Ca₄Ta₆O₁₉ in I23; r2SCAN; average atomic basin volume of calcium from Bader analysis 13.4 Å^3; average atomic basin volume of tantalum from Bader analysis 8.8 Å^3; average atomic basin volume of oxygen from Bader analysis 15.0 Å^3
HfPtGe in P31m, neutral point defect v(Ge) (next to 3 Hf and 6 Pt), vs. pure elements, 27 atoms/cell; PBEsol; formation enthalpy 0.89 eV
Sr₂CdSb₂ in Cmc2₁, (100) surface plane, 9.5 Å thick; HSE06; calculated energy gap 1.05 eV
ZnCoGeO₄ in Cmcm; r2SCAN+U; ΘCW -12 K
hexagonal La(0001)/hexagonal AlN(101̄0) interface; r2SCAN+rVV10 (remark: this method failed a lab check: work of separation); work per unit area to separate the interface into two free surfaces 2.41 J/m²
Rb₃SrPb₂F₉ in P3̄m1; HSE06; calculated smallest valence-to-conduction band separation at the same k-point 4.92 eV; calculated electronic band gap Eg with SOC included 4.42 eV; calculated lowest direct energy gap with spin–orbit effects 4.42 eV
Pm-3m NiAl(111) on I4/mmm Ba2ZnN2(110), fit 4; r2SCAN+rVV10 (remark: this method failed a lab check: work of separation); work per unit area to separate the interface into two free surfaces 1.92 J/m²
SrO₂ in C2/c; r2SCAN; cell volume per atom 15.0 Å3/atom; vs experimental value: SrO2 (I4/mmm): volume = 13.76 Å³/atom (diffraction)
Mn3Al9Si in P63/mmc, Mo substituting for Mn, 1 in 6; r2SCAN; substitutional energy 0.32 eV
Ca₄Cu₃Ge in Pmm2; r2SCAN; ρλ figure of merit along the worst transport axis 49.5 ×10⁻¹⁶ Ω m²
Cu2InGaO4 in Pmma; PET-OMat-S (machine-learned potential); cell volume per atom 12.8 Å3/atom
MnCl₃ in P1̄; HSE06; largest unsigned sphere-projected magnetic moment among manganese sites 3.70 μ_B
Pm-3m LaSn3(100) on Pna21 CdP2(100); r2SCAN+rVV10 (remark: this method failed a lab check: work of separation); work per unit area to separate the interface into two free surfaces 0.98 J/m²
CsDyS2 in P63/mmc, holes; HSE06; thermoelectric power at 900 K and a carrier density of 1e+18 cm⁻³ 755 uV/K; thermoelectric power at 900 K and a carrier density of 1e+19 cm⁻³ 557 uV/K; thermoelectric power at 900 K and a carrier density of 1e+20 cm⁻³ 360 uV/K; thermoelectric power at 900 K and a carrier density of 1e+21 cm⁻³ 177 uV/K
CaPdCd in Pnma; r2SCAN; average atomic basin volume of calcium from Bader analysis 14.5 Å^3; average atomic basin volume of palladium from Bader analysis 28.4 Å^3; average atomic basin volume of cadmium from Bader analysis 24.0 Å^3
Pd₂Au in I4/mmm; PET-OMat-S (machine-learned potential) (remark: without LO-TO splitting); highest phonon wavenumber at q = 0 (without LO–TO splitting) 182 cm-1
Ga₂SbP in I4̄2d; r2SCAN; cell volume per atom 24.1 Å3/atom
Ti₄N₅ in I4/m, (130) surface plane; r2SCAN; γ_surf 1.27 J/m²
LaZr₃F₁₅ in R3m; r2SCAN; absolute value of the nuclear quadrupole coupling constant of zirconium 44.6 MHz; highest pure quadrupole resonance frequency of zirconium 12.2 MHz
NbAu₄ in I4/m, uniaxial strain ∥ [001]: -1.6%; SCAN; D(E) averaged from about 0.2 eV below to about 0.2 eV above EF 0.868 states/eV per atom
MgHgS₂ in R3m, (112̄0) surface plane, terminated by MgHgS₂ over MgHgS₂, from the bulk band edges; r2SCAN; surface ionization potential 5.95 eV
Li₂Ag₂TiS₄ in I4̄2m; r2SCAN; cell volume per atom 21.1 Å3/atom
Mg(NO₃)₂·2H₂O in P2₁/c; r2SCAN+rVV10; average vibrational frequency of the magnesium atoms 318 cm-1; average vibrational frequency of the nitrogen atoms 953 cm-1; average vibrational frequency of the hydrogen atoms 1678 cm-1; average vibrational frequency of the oxygen atoms 475 cm-1
monoclinic HfO₂, S(O)–Sc(Hf) pair; r2SCAN (remark: S_O–Sc_Hf(+5) may not be converged; a level of S_O–Sc_Hf may be missing); (5+/3+) level relative to the valence band maximum 0.49 eV